| crystal | space group | case | experimental value | method | result |
|---|---|---|---|---|---|
| hexagonal KNbO2 | P63/mmc | - | - | GGA-PBE | atomic volume 12.9 Å3/atom |
| ZrIrSi3 | I4mm | - | - | revPBE | computed band gap 0.00 eV |
| CuMnF6 | I4/mmm | - | - | r²SCAN | ρ 3.55 g cm⁻³; cohesive energy per atom 3.87 eV per atom |
| tetragonal In4AlF7 | I-4 | - | - | optB86b-vdW | atomic volume 20.4 Å3/atom |
| orthorhombic Gd2AlSi2 | Immm | - | - | r²SCAN | ρ 6.35 g cm⁻³; decomposition energy (negative if stable) 15 meV per atom; cohesive energy per atom 4.92 eV per atom; N(E_F) 0.37 per eV per atom |
| orthorhombic SnP2S6 | Fdd2 | - | SnP2S6 (layered rhombohedral R3): band gap = 2.3 eV (single crystal, UV-Vis-NIR transmission) | HSE | computed direct band gap 2.69 eV; computed band gap with SOC 2.56 eV |
| tetragonal B3N2P | I-4m2 | - | - | AM05 | Θ_D (elastic) 1452 K |
| tetragonal Cd2SbI | P41212 | - | - | r2SCAN+rVV10 | ρ 4.96 g cm⁻³; decomposition energy (negative if stable) 77 meV per atom; cohesive energy per atom 1.97 eV per atom |
| monoclinic VMnCo3Sn | C2/m | - | - | r²SCAN | max. atomic moment 3.50 Bohr magnetons; saturation magnetic polarisation J_s 1.05 T; absolute spin polarisation at the Fermi level 100 %; ferromagnetic stabilization energy relative to the lowest competing magnetic order 66 meV per magnetic atom |
| triclinic VTcO6 | P1 | - | - | r²SCAN | ρ 3.84 g cm⁻³; decomposition energy (negative if stable) 70 meV per atom; cohesive energy per atom 5.29 eV per atom |
| tetragonal Al2W2O9 | I4/m | - | - | r²SCAN | magnetic moment 0.00 μB/atom |
| cubic NaAg2 | Fd-3m | (001) in-plane biaxial strain of +1.5%, no out-of-plane cell relaxation | - | GGA-PBE | electronic DOS in a window of about ±0.2 eV centered on the Fermi energy 0.278 states/eV per atom; strain-induced change in total energy 3.098 meV per atom; avg. in-plane stress (+ = tension) 1.486 GPa |